{"formula": "Mn2Si (manganese silicide)", "sg": "P6_3/mmc", "xc": "DFT-r2SCAN", "intensity reflection coefficient at 450 nm [%]": 48, "intensity reflection coefficient at 550 nm [%]": 50, "intensity reflection coefficient at 633 nm [%]": 52, "intensity reflection coefficient at 650 nm [%]": 53}
{"formula": "Sc2ZrNiCu2Al3", "sg": "Amm2", "xc": "DFT-r2SCAN", "formation enthalpy [eV atom⁻¹]": -0.55}
{"formula": "Rb4MnF6 (rubidium manganese fluoride)", "sg": "R-3c", "xc": "r²SCAN+U", "in-plane electron effective mass m*ab [m0]": 0.51, "electron effective mass along c [m0]": 0.52}
{"formula": "ZrRh4Ir intermetallic", "sg": "Cmmm", "case": "(131) surface", "xc": "DFT-r2SCAN", "surface energy γ [J/m2]": 2.23}
{"formula": "BaMgAlSn2", "sg": "I-4m2", "case": "+2.25% shear strain between [001] and [100]", "xc": "DFT-HSE06", "wavenumber of the lowest-lying optical phonon at the Brillouin zone centre (negative if imaginary) [cm⁻¹]": 41.08}
{"formula": "Cu2ZnSiSeS3", "sg": "Cm", "xc": "r²SCAN shifted to the HSE06 gap", "refractive index in the long-wavelength limit": 2.56, "electronic dielectric constant": 6.53, "refractive index at 589 nm": 2.73, "long-wavelength birefringence": 0.092, "Δn at 589 nm": 0.104, "E_onset (direct absorption, α = 1/μm) [eV]": 2.38}
{"formula": "BaMo4O8(PO4)2", "sg": "I-42m", "case": "Mo self-interstitial (Mo_i)", "xc": "r²SCAN with HSE06 band edges", "remark": "further charges may be stable", "unpaired-spin count for q = -2": 2}
{"formula": "Cu(C4H4N2)(SCN)", "sg": "P2_1", "xc": "r²SCAN and r²SCAN+rVV10", "electronic dielectric constant": 3.80, "lattice contribution to the permittivity ε_latt": 0.81, "index of refraction (n)": 1.95, "birefringence": 0.470, "below-gap reflectance": 0.104, "electronic polarisability [Å³ per formula unit]": 18.1}
{"formula": "silver(III) oxide (Ag2O3)", "sg": "Fdd2", "xc": "TASK", "theoretical width of the largest electronic gap close to EF [eV]": 0.773, "theoretical HOMO-LUMO energy gap ΔEHL [eV]": 0.773}
{"formula": "Ta2VBi intermetallic", "sg": "P2_1/m", "xc": "r²SCAN+rVV10", "formation enthalpy [eV atom⁻¹]": 0.04}
{"formula": "In2TeSe", "sg": "P-6m2", "case": "(0001) surface, ending in Se over In, from the bulk band edges", "xc": "DFT-HSE06", "conduction band minimum below the vacuum level [eV]": 4.68}
{"formula": "ZnGaGeN3", "sg": "Cc", "xc": "DFT-HSE06", "theoretical minimum direct band gap [eV]": 3.22, "theoretical electronic band gap Eg with SOC included [eV]": 3.22, "density ρ [g/cm3]": 6.07, "E_compound − E_competing phases [meV/atom]": 11, "lab value": "ZnGaGeN3 (alloy, P63mc): band gap = 3.03 eV (diffuse reflectance)"}
{"formula": "ordered K1.5Na0.5ThO3", "sg": "C2/c", "case": "Th-on-Na antisite (ThNa), growth conditions most conducive to defect formation", "xc": "r²SCAN with HSE06 band edges", "formation energy with the Fermi level at midgap [eV]": 0.51}
{"formula": "Y2Pd9In intermetallic", "sg": "P4/mmm", "xc": "DFT-r2SCAN", "color coordinate L*": 78, "redness (a*)": -1, "CIE b*": -2, "CIELAB chroma C*": 3}
{"formula": "InAl4NAs4", "sg": "Imm2", "xc": "DFT-PBEsol", "K0 [GPa]": 80}
{"formula": "PtCuAl3 intermetallic", "sg": "P2_1/m", "xc": "DFT-r2SCAN", "Vzz(Cu) [×10²¹ V/m²]": -1.14, "asymmetry parameter of the electric field gradient at Cu": 0.42, "Cu quadrupolar coupling magnitude [MHz]": 6.05, "highest ν_NQR(Cu) [MHz]": 3.12}
{"formula": "CaMgGe (calcium magnesium germanide)", "sg": "P-62m", "xc": "DFT-HSE06", "theoretical minimum direct band gap [eV]": 0.26, "theoretical electronic band gap Eg with SOC included [eV]": 0.23, "theoretical smallest direct gap including spin–orbit coupling (SOC) [eV]": 0.23}
{"formula": "FrVBr3 (francium vanadium bromide)", "sg": "P6_3/mmc", "xc": "r²SCAN+U+rVV10", "energy above the hull (EAH) [meV/atom]": 0.0, "density ρ [g/cm3]": 5.36, "spin-orbit-corrected formation energy per atom [eV atom⁻¹]": -1.592}
{"formula": "CaCoPoO5", "sg": "C2/c", "xc": "r²SCAN+U", "effective mass of electrons [m0]": 0.50}
{"formula": "Ca2PtO4 (calcium platinum oxide)", "sg": "Pbam", "xc": "DFT-r2SCAN", "formation enthalpy [eV atom⁻¹]": -2.21}
{"formula": "film of NiF2(100) (P4_2/mnm) on KLuS2(10-11) (R-3m)", "xc": "r²SCAN+rVV10", "ideal work of separation [J/m2]": 0.99, "shortest interatomic distance across the interface [Å]": 2.10, "interfacial dipole shift [eV]": 1.64}
{"formula": "film of ZrAl3(001) (I4/mmm) on In2O3(110) (Ia-3)", "xc": "r²SCAN+rVV10", "shortest interatomic distance across the interface [Å]": 1.85, "interfacial dipole shift [eV]": 0.337}
{"formula": "ordered W0.875Mo0.125", "sg": "Im-3m", "case": "isolated Ni solute atom", "xc": "DFT-r2SCAN", "remark": "it replaces Mo; with a chemical potential of -0.02 eV for the replaced atom", "ΔH_sol (elemental solute reference) [eV]": 1.21}
{"formula": "ordered Hf0.5Ti0.5FeIrAl", "sg": "P-4m2", "xc": "DFT-r2SCAN", "11 component of the elastic stiffness tensor in Voigt notation [GPa]": 405, "12 component of the elastic stiffness tensor in Voigt notation [GPa]": 122, "13 component of the elastic stiffness tensor in Voigt notation [GPa]": 138, "33 component of the elastic stiffness tensor in Voigt notation [GPa]": 394, "44 component of the elastic stiffness tensor in Voigt notation [GPa]": 141, "66 component of the elastic stiffness tensor in Voigt notation [GPa]": 130}